First-principles data

compound & space group & system & theory & theoretical band gap [eV] & observed \\
\hline
Ca$_3$SnO & P6$_3$/mmc, No. 194 & - & HSE06 hybrid DFT & 0.8 & - \\
Ga$_3$Al$_3$PAs$_5$ & P3m1, No. 156 & - & HSE06 hybrid DFT & 1.9 & - \\
MoNiAl$_2$ & Fm$\bar{3}$m, No. 225 & - & r2SCAN meta-GGA & 0.0 & - \\
CuRh & P4/mmm, No. 123 & - & rSCAN & 0.0 & - \\
zinc-blende AlP & - & under 1.5 GPa & DFT (PBE) & 1.6 & AlP (F-43m) at ambient pressure: band gap = 2.45 eV (300 K, indirect absorption edge) \\
clausthalite (PbSe) & - & - & HSE06 hybrid DFT & 0.7 & band gap = 0.26 eV (NaCl type, at L) \\
KInOF$_2$ & P4/mmm, No. 123 & - & HSE06 hybrid DFT & 3.5 & - \\
Li$_2$SnTeO$_6$ & Pnn2, No. 34 & - & DD-r2SCANH with spin-orbit coupling & 5.7 & band gap = 4.0 eV \\
CaNi$_2$P$_2$ & I4/mmm, No. 139 & constrained to the YNi$_2$P$_2$ lattice & r2SCAN meta-GGA & 0.0 & - \\
ordered Sc$_{0.5}$Al$_{0.5}$N & P4/mmm, No. 123 & +1.2% uniaxial strain parallel to [110] & WC & 0.6 & - \\
LiRh$_6$BeP$_3$ & P$\bar{6}$m2, No. 187 & - & r2SCAN meta-GGA & 0.0 & - \\
Fe3CoSi4 & R3 & - & DFT (PBE) & 0.0 & - \\
Sr$_2$BiTaO$_6$ & P$\bar{1}$, No. 2 & - & HSE06 hybrid DFT & 3.8 & - \\
ZrTi3Ni12 & Pnnm & - & r2SCAN meta-GGA & 0.0 & - \\
rock-salt GeSe & Fm$\bar{3}$m, No. 225 & - & HSE06 hybrid DFT & 0.1 & GeSe (orthorhombic, Pnma): band gap = 1.14 eV (single crystal) \\
w-AlN & - & -0.5% equibiaxial strain in (0001) & DFT (PBEsol) & 4.2 & unstrained AlN (wurtzite, P63mc): band gap = 6.2 eV (298 K) \\